Formula  Symmetry  Case  Method  Remark  Result  experiment
amorphous Hf56Al44 oxide  -  -  r²SCAN+rVV10  a learned potential made the glass  vibrational entropy at room temperature 2.09 k_B per atom; vibrational zero-point energy 76.9 meV atom⁻¹  -
Ga3U  Pm-3m  -  DFT (r2SCAN)  -  formation energy relative to the convex hull 0.0 meV atom⁻¹; cohesive energy of the solid 3.89 eV/atom; D(E_F) 0.41 per eV per atom; bare Sommerfeld coefficient 3.88 mJ/(mol K²); mass density 9.63 g/cm³; formation energy with SOC -0.399 eV/atom  Sommerfeld coefficient = 54 mJ/(mol K²), density = 9.686 g/cm³ (Cu3Au type, X-ray density), formation enthalpy = -153 kJ/mol (298.15 K, liquid gallium solution calorimetry)
Mn9ZrHf2  R-3m  -  DFT (r2SCAN)  -  formation energy relative to the convex hull 52 meV atom⁻¹; cohesive energy of the solid 4.04 eV/atom; D(E_F) 0.64 per eV per atom; bare Sommerfeld coefficient 18.2 mJ/(mol K²); mass density 8.34 g/cm³; formation energy with SOC -0.088 eV/atom  -
Hf3USe8  C2/m  -  r²SCAN+rVV10  -  formation energy relative to the convex hull 43 meV atom⁻¹; cohesive energy of the solid 5.47 eV/atom; D(E_F) 0.26 per eV per atom; bare Sommerfeld coefficient 7.2 mJ/(mol K²); mass density 7.18 g/cm³; formation energy with SOC -1.497 eV/atom  -
Au6MgCa  P4/mmm  -  DFT (r2SCAN)  -  formation energy relative to the convex hull 75 meV atom⁻¹; cohesive energy of the solid 3.48 eV/atom; D(E_F) 0.33 per eV per atom; bare Sommerfeld coefficient 6.32 mJ/(mol K²); mass density 14 g/cm³; formation energy with SOC -0.447 eV/atom  -
Sn2Co2Ge  P-3m1  -  PET-MAD, harmonic, on a structure that the potential relaxed and DFT didn't  -  first phononic band gap edge ratio from a machine-learned interatomic potential (upper/lower, 1 when there is no gap) 1; zero-point energy from a machine-learned potential 31.5 meV atom⁻¹; vibrational contribution to the entropy at T = 298 K (ML potential) 168.5 J/(mol K)  -
Pd5Al3 phase  -  -  DFT (r2SCAN)  -  relative volume change upon formation from the pure elements -6.60 %; formation enthalpy -664.8 kJ/mol; energy relative to competing phases 0.232 kJ/mol; Young's modulus (Y) 148 GPa; volume modulus of elasticity 174 GPa; modulus of rigidity 55 GPa  -
Pd2AgSn2  P-3m1  (10-10) surface, 3.9 Å film  PBEsol+DMFT  -  γ 5.565 mJ/(mol K²)  -